Formula & Space group & System & Functional & Remark & Result & lab value \\
\hline
MnP-type zirconium monotelluride & - & at T = 300 K & r²SCAN & metallic, and in good metals electrons carry most of the heat; the lattice part leaves out scattering by electrons, so may be too high & electronic thermal conductivity by Wiedemann Franz at 300 K 9.1 W/(m K); lattice thermal conductivity (a) 8.3 W/(m K); lattice thermal conductivity (b) 7.1 W/(m K); lattice thermal conductivity (c) 5.8 W/(m K) & - \\
ThIr$_{2}$Si$_{2}$ & P4/nmm & - & r²SCAN & metallic, and in good metals electrons carry most of the heat & electronic thermal conductivity by Wiedemann Franz at 300 K 13 W/(m K); bulk over shear modulus 2.22; longitudinal sound speed 5.03 km/s; transverse sound speed 2.67 km/s; mean sound speed 2.98 km/s; Debye temperature 343 K; minimum lattice thermal conductivity 0.86 W/(m K) & - \\
Ca$_{2}$AgAu & Amm2 & - & r²SCAN & metallic, and in good metals electrons carry most of the heat & electronic thermal conductivity by Wiedemann Franz at 300 K 51 W/(m K); bulk over shear modulus 2.57; longitudinal sound speed 3.35 km/s; transverse sound speed 1.69 km/s; mean sound speed 1.90 km/s; Debye temperature 191 K; minimum lattice thermal conductivity 0.43 W/(m K) & - \\
Os2Al3 & I4/mmm & - & r²SCAN & metallic, and in good metals electrons carry most of the heat & electronic thermal conductivity by Wiedemann Franz at 300 K 55 W/(m K); bulk over shear modulus 1.68; longitudinal sound speed 5.93 km/s; transverse sound speed 3.42 km/s; mean sound speed 3.79 km/s; Debye temperature 473 K; minimum lattice thermal conductivity 1.2 W/(m K) & - \\
SrCa$_{2}$Al & P4/mmm & - & r²SCAN & metallic, and in good metals electrons carry most of the heat & electronic thermal conductivity by Wiedemann Franz at 300 K 29 W/(m K); bulk over shear modulus 1.46; longitudinal sound speed 4.35 km/s; transverse sound speed 2.61 km/s; mean sound speed 2.88 km/s; Debye temperature 258 K; minimum lattice thermal conductivity 0.48 W/(m K) & - \\
Sc4Ir2Au & R-3m & - & r²SCAN & metallic, and in good metals electrons carry most of the heat & electronic thermal conductivity by Wiedemann Franz at 300 K 40 W/(m K); bulk over shear modulus 2.61; longitudinal sound speed 4.52 km/s; transverse sound speed 2.28 km/s; mean sound speed 2.55 km/s; Debye temperature 284 K; minimum lattice thermal conductivity 0.70 W/(m K) & - \\
magnesium silicide & P$\bar{6}$2m & - & r²SCAN & metallic, and in good metals electrons carry most of the heat & electronic thermal conductivity by Wiedemann Franz at 300 K 17 W/(m K); bulk over shear modulus 1.63; longitudinal sound speed 7.15 km/s; transverse sound speed 4.16 km/s; mean sound speed 4.61 km/s; Debye temperature 510 K; minimum lattice thermal conductivity 1.2 W/(m K) & Mg2Si (Fm-3m): mean speed of sound 5.35 km/s (resonant ultrasound), Debye temperature 450 K \\
Y$_{3}$IrPt$_{2}$Sn$_{3}$ & P$\bar{6}$2m & - & r²SCAN & metallic, and in good metals electrons carry most of the heat & electronic thermal conductivity by Wiedemann Franz at 300 K 36 W/(m K); bulk over shear modulus 2.31; longitudinal sound speed 4.33 km/s; transverse sound speed 2.27 km/s; mean sound speed 2.54 km/s; Debye temperature 272 K; minimum lattice thermal conductivity 0.64 W/(m K) & - \\
ZrCuGeAs & P4/nmm & - & r²SCAN & metallic, and in good metals electrons carry most of the heat & electronic thermal conductivity by Wiedemann Franz at 300 K 42 W/(m K); bulk over shear modulus 1.64; longitudinal sound speed 5.52 km/s; transverse sound speed 3.20 km/s; mean sound speed 3.55 km/s; Debye temperature 414 K; minimum lattice thermal conductivity 1.0 W/(m K) & - \\
CaScZnGa & F$\bar{4}$3m & - & r²SCAN & metallic, and in good metals electrons carry most of the heat & electronic thermal conductivity by Wiedemann Franz at 300 K 30 W/(m K); bulk over shear modulus 1.52; longitudinal sound speed 5.06 km/s; transverse sound speed 3.00 km/s; mean sound speed 3.32 km/s; Debye temperature 358 K; minimum lattice thermal conductivity 0.81 W/(m K) & - \\
La$_{3}$Mg$_{2}$In & P4/mmm & - & r²SCAN & metallic, and in good metals electrons carry most of the heat & electronic thermal conductivity by Wiedemann Franz at 300 K (PBEsol) 7.7 W/(m K); bulk over shear modulus 1.93; longitudinal sound speed 3.42 km/s; transverse sound speed 1.89 km/s; mean sound speed 2.11 km/s; Debye temperature 199 K; minimum lattice thermal conductivity 0.40 W/(m K) & - \\
YbCdPb & P$\bar{6}$2m & - & r²SCAN & metallic, and in good metals electrons carry most of the heat & electronic thermal conductivity by Wiedemann Franz at 300 K 10 W/(m K); bulk over shear modulus 2.14; longitudinal sound speed 2.78 km/s; transverse sound speed 1.49 km/s; mean sound speed 1.66 km/s; Debye temperature 165 K; minimum lattice thermal conductivity 0.36 W/(m K) & - \\
VRh & Cmmm & - & r²SCAN & metallic, and in good metals electrons carry most of the heat & electronic thermal conductivity by Wiedemann Franz at 300 K 41 W/(m K); bulk over shear modulus 2.28; longitudinal sound speed 6.14 km/s; transverse sound speed 3.23 km/s; mean sound speed 3.61 km/s; Debye temperature 452 K; minimum lattice thermal conductivity 1.2 W/(m K) & - \\
face-centered cubic rhodium & - & - & r²SCAN & metallic, and in good metals electrons carry most of the heat & electronic thermal conductivity by Wiedemann Franz at 300 K 160 W/(m K); bulk over shear modulus 1.75; longitudinal sound speed 6.34 km/s; transverse sound speed 3.61 km/s; mean sound speed 4.01 km/s; Debye temperature 499 K; minimum lattice thermal conductivity 1.3 W/(m K) & longitudinal speed of sound 6190 m/s (fcc, 293 K), transverse speed of sound 3470 m/s, Debye temperature 480 K (compiled low-temperature limit) \\
CaLaPtZn & Amm2 & - & r²SCAN & metallic, and in good metals electrons carry most of the heat & electronic thermal conductivity by Wiedemann Franz at 300 K (PBEsol + spin-orbit coupling) 15 W/(m K); bulk over shear modulus 2.66; longitudinal sound speed 3.45 km/s; transverse sound speed 1.73 km/s; mean sound speed 1.94 km/s; Debye temperature 197 K; minimum lattice thermal conductivity 0.45 W/(m K) & - \\
La$_{4}$SnTe$_{3}$ & I4/mmm & - & r²SCAN+rVV10 & metallic, and in good metals electrons carry most of the heat & electronic thermal conductivity by Wiedemann Franz at 300 K (r2SCAN) 26 W/(m K); bulk over shear modulus 1.89; longitudinal sound speed 3.92 km/s; transverse sound speed 2.18 km/s; mean sound speed 2.43 km/s; Debye temperature 223 K; minimum lattice thermal conductivity 0.44 W/(m K) & - \\